Simulation summary

formula	symmetry	system	method	remark	result	measured
Fe4Ca2B4ON	Cmmm, #65	-	PET-OMat-S (machine-learned potential)	-	average volume per atom 11.9 Å^3/atom	-
Ga3In2As4Sb	R3m, #160	+2% isotropic strain within the (0001) plane	PET-OMAD-S (machine-learned potential)	-	wavenumber of the lowest-lying optical phonon at the Brillouin zone centre (negative if imaginary) 29.37 cm^-1	-
Sn2ZnCdCu4S8	P-42m, #111	Li(Zn) defect	r²SCAN with HSE06 band edges	-	(0/-1) acceptor level above the valence band 0.06 eV; (0/-1) acceptor level below the conduction band 1.07 eV	-
SrLa2YS4	P2/m	-	r2SCAN	metallic, and in good metals electrons carry most of the heat	Pugh's ductility index (B/G) 1.74; longitudinal acoustic velocity 5.31 km/s; v_t 3.03 km/s; mean acoustic wave velocity 3.37 km/s; Debye temperature T_D 345 K; lower limit of lattice thermal conductivity 0.75 W/(m·K)	-
MnRb6Cl8	Fm-3m, #225	-	r²SCAN+U+rVV10	-	local magnetic moment on Mn 4.55 μ_B	-
PtSnO4	C2/m	-	r²SCAN+rVV10	-	electron effective mass m* 3.10 m_0	-
TaNb2N	Cmmm	on the lattice of TaCr2N	r2SCAN	-	wavenumber of the lowest-lying optical phonon at the Brillouin zone centre (negative if imaginary) 166.2 cm^-1	-
Sr6TeSe5	C2/m	-	r²SCAN+rVV10	-	rate of change of the band gap with pressure -50.9 meV/GPa; calculated hydrostatic deformation potential of the gap (dE_g/dlnV) 2.27 eV; calculated derivative of the smallest direct gap with respect to ln V 1.80 eV; bulk modulus 44.6 GPa	-
CuBaSi2P3	P21/m, #11	-	r2SCAN	-	stiffness matrix element C11 65.3 GPa; stiffness matrix element C12 16.0 GPa; stiffness matrix element C13 31.4 GPa; stiffness matrix element C22 137 GPa; stiffness matrix element C23 20.6 GPa; stiffness matrix element C33 54.0 GPa	-
Au4SbPBi2	I-4, #82	-	r²SCAN+SOC	doubtful: it includes the strain energy of another functional's geometry	formation energy from the elements 0.10 eV per atom	-
Ga4PtRhY2	Amm2, #38	-	r2SCAN	-	worst-axis ρ_0λ 20.0 ×10⁻¹⁶ Ω m²	-
BiPO4	I41/a	-	PET-OMAD-S (machine-learned potential)	-	bulk modulus 143 GPa	BiPO4 (P21/c): bulk modulus = 117 GPa (high-pressure powder X-ray diffraction)
NiMgCuF6	P42nm, #102	-	r²SCAN+U	-	formation energy from the elements -2.64 eV per atom	-
Al2Ga2CaSr	P-3m1, #164	-	r2SCAN	-	Ga-site field-gradient asymmetry parameter 0.00; unsigned quadrupole coupling constant (QCC) of Ga 27.3 MHz; highest nuclear quadrupole resonance frequency of gallium 13.6 MHz; principal component of the electric field gradient at the aluminum site 2.56 ×10²¹ V/m²; Al-site field-gradient asymmetry parameter 0.00; unsigned quadrupole coupling constant (QCC) of Al 9.07 MHz	-
MoVTiSe5	Pmn21, #31	-	r²SCAN+rVV10	-	formation energy from the elements -0.92 eV per atom	-
GaAuPd	P-62m, #189	-	r2SCAN	-	N(E_F) including spin-orbit coupling 0.18 per eV per atom	-
AlVO4	F-43m	+1% biaxial strain in the (001) plane	r2SCAN	-	wavenumber of the lowest-lying optical phonon at the Brillouin zone centre (negative if imaginary) 25.43 cm^-1	-
AuCuPd	Cmcm, #63	-	r2SCAN	-	abs. cross section per particle volume (small sphere in water, 400–700 nm) 20 μm²/μm³; abs. cross section per particle volume (small sphere in water, 700–1350 nm) 5.3 μm²/μm³	-
Cs2PbBi	Pbcm	-	r²SCAN+rVV10	-	cesium 5p occupation number per atom 6.0; cesium 5p band centre (filled states only, Fermi level at zero) -10.54 eV; lead 6s occupation number per atom 1.8; lead 6s band centre (filled states only, Fermi level at zero) -8.55 eV; lead 6p occupation number per atom 2.6; lead 6p band centre (filled states only, Fermi level at zero) -2.29 eV	-
Fe2Sr3O5	Immm, #71	-	r2SCAN	-	density 5.22 g/cm^3; energy above the lowest-energy combination of other phases 49 meV per atom; atomization energy per atom 5.28 eV per atom	-
HfO2 glass	-	Co(i) defect, average over sites	HSE06	this method failed its lab check; a learned potential made the glass	(+3/+2) triple donor level above the valence band 1.10 eV; (+3/+2) triple donor level below the conduction band 4.55 eV; (+2/+1) double donor level above the valence band 3.43 eV; (+2/+1) double donor level below the conduction band 2.22 eV	-
(H3O)2ZrF6	C2/c	electrons	r²SCAN with spin–orbit coupling	The electrons are so heavy that they may hop rather than move in bands, which the calculation assumes	thermopower at 600 K for a doping level of 1e+18 cm⁻³ -849 μV K⁻¹; thermopower at 600 K for a doping level of 1e+19 cm⁻³ -651 μV K⁻¹; thermopower at 600 K for a doping level of 1e+20 cm⁻³ -452 μV K⁻¹; thermopower at 600 K for a doping level of 1e+21 cm⁻³ -250 μV K⁻¹	-
CsOsF6	R-3	+3% uniaxial strain along [1-100]	r2SCAN	-	largest on-site spin moment 1.675 μ_B; energy difference ΔE with respect to the unstrained lattice 1.133 meV per atom; axial stress under uniaxial loading (tensile positive) 0.637 GPa	-
MnP-type NiGe	-	-2% isotropic strain within the (001) plane	r2SCAN	-	maximum first-shell Ni–neighbour separation r_max 2.889 Å; lattice strain perpendicular to the (001) planes 2.474 %	-